Calculated properties

Compound & Space group & Method & Inverse compressibility at room temperature [GPa] & Isobaric heat capacity at room temperature [J/(mol K)] & Heat capacity per unit mass at room temperature [J g⁻¹ K⁻¹] & experiment \\
\hline
monoclinic ordered GeTe$_{0.5}$Se$_{0.5}$ & Pm, #6 & r2SCAN+rVV10 & 33 & 49.0 & 0.278 & GeTe0.5Se0.5 (alloy, R3m): bulk modulus 43 GPa (synchrotron powder XRD in a diamond anvil cell) \\